At the PBEsol+DMFT at 600 K, paramagnetic level, Bi2MnTe4 (R-3m) shows a largest instantaneous local moment along one axis by DMFT of 4.79 μB, a paramagnet's largest lasting local moment along one axis by DMFT of 4.77 μB and a gap of the paramagnet by DMFT of 1.02 eV. Experiment gives it a band gap of 0.17 eV (single crystal, 30 K, infrared interband onset).